Crystal; Symmetry; Case; Theory; Remark; Calculated E_gap [eV]; measured
Cl3FSn2; C2/m, monoclinic; -; r2SCAN+rVV10; -; 2.62; -
AsBa2Br2SbSr2; P2/m, monoclinic; -; r²SCAN; -; 1.22; -
Ca4Mg; P-421c, tetragonal; (110) face, 9.9-Å-thick slab; r²SCAN; -; 0.00; -
Ga5NiU; P4/mmm, tetragonal; -; r²SCAN; not the ground state; 0.00; band gap 0 eV (a metal, no gap)
Ir18TaTi17; P4/mmm, tetragonal; -; r²SCAN; -; 0.00; -
monoclinic LuNiO3; -; -; HSE06; -; 1.25; -
sphalerite (SZn); -; +0.5% isotropic strain within the (111) plane; PBEsol; -; 2.03; unstrained SZn (zincblende, F-43m): band gap 3.7 eV (300 K)
GaNb6Pt; Pm-3, cubic; -; AM05; -; 0.00; -
Nb3TiSi2Sn2; P3m1; -; SCAN; -; 0.00; -
Li2N5Ti4; C2/m, monoclinic; -; r²SCAN; -; 0.00; -
CuF4Na2; P21/c, monoclinic; -; r2SCAN+U; -; 3.11; -
Cu2In2IrPdZr2; P-4m2, tetragonal; -; PBEsol; -; 0.00; -
NiSiZr; Pnma, orthorhombic; -; r²SCAN; -; 0.00; -
LiAuCl4; C2/c; -; HSE06; -; 2.60; -
ordered In0.5Al0.5Te; Cm, monoclinic; -; HSE06; -; 1.00; -
GeSb4Se7; P-3m1, trigonal; -; HSE06+D3; -; 0.11; -
Rb2ZnGeSe4; I-42m; -; LDA; -; 1.70; -
Br6CoMg2; P-31m, trigonal; -; HSE06; -; 3.86; -
Cl4CoPd; C2/c, monoclinic; -; HSE06; -; 2.80; -
Ag2GeHgSe2Te2; C2, monoclinic; -; HSE06; -; 0.58; -
ordered Hf0.5Ti0.5Te3; P1, triclinic; -; rVV10; -; 0.00; -
Cl6NaPu; Fm-3m, cubic; -; HSE06; -; 2.02; -
As2B2GaN; P3m1, trigonal; -; B3LYP; -; 1.30; -
At2Sn; -; 2D form, 2L, θ = 180°, At atop Sn; sX-LDA; -; 1.89; -
Hg2Na3O6Rh; C2/m, monoclinic; -; HSE06; -; 0.80; -
CdO; Fm-3m; (001) surface, 21.2 Å film; r²SCAN; doubtful: the gap is so narrow that the bands may be crossed or inverted; 0.13; bulk CdO (Fm-3m): band gap 0.84 eV (100 K, thermoreflectance)
F6NaRbSi; P312, trigonal; -; HSE06; -; 9.01; -
Cr3N4Nb4W; Amm2, orthorhombic; under uniaxial strain of -0.5% in the [100] direction; HSE12; -; 0.00; -
Ge4Se3S; P-1; -; HSE06; -; 1.47; GeS0.25Se0.75 (alloy, Pnma): band gap 1.27 eV (nanostructure, diffuse reflectance)
C18H17NO3S; P-1, triclinic; -; HSE06; -; 2.97; -
Ge2IrLaPd; P4/nmm, tetragonal; -; HSE06; -; 0.00; -
Ag2AlBa; P63/mmc, hexagonal; (10-10) face, 4.0-Å-thick slab; HSE03+SOC; -; 0.00; -